Simulation summary

| formula | symmetry | case | theory | remark | ΔEf [eV atom⁻¹] | experiment |
|---|---|---|---|---|---|---|
| Cu0.125Ag0.875AlS2 | I-42d | random solid solution | DFT-r2SCAN | - | -0.91 | - |
| La8RhPt5 intermetallic | I-4 | - | DFT-r2SCAN | - | -1.05 | - |
| Ra2HoTaO6 | Fm-3m | - | DFT-r2SCAN | - | -3.43 | - |
| C4H7O3N | Pc | - | r2SCAN+rVV10 | - | -0.59 | - |
| MnZn3Te4 (manganese zinc telluride) | P-42m | - | DFT-PBEsol | - | -0.28 | - |
| CuGe2P3 | Imm2 | - | DFT-r2SCAN | - | -0.14 | - |
| AgNbS3 (silver niobium sulfide) | Cmcm | - | DFT-r2SCAN | - | -0.79 | - |
| VRuCoPt intermetallic | Pmmm | - | RPA@r2SCAN | - | -0.30 | - |
| RuCoGaGe | F-43m | - | DFT-HSE06 | doubtful: it includes the strain energy of another functional's geometry | -0.18 | - |
| zinc-blende CdS | - | - | vdW-DF-cx | - | -0.62 | formation enthalpy -148 kJ/mol (at 298 K, by oxide melt solution calorimetry) |
| Hf6RePb2 intermetallic | P-62m | - | r2SCAN+rVV10 | - | -0.19 | - |
| Tm2CdS4 (thulium cadmium sulfide) | Fd-3m | - | revPBE | - | -1.65 | - |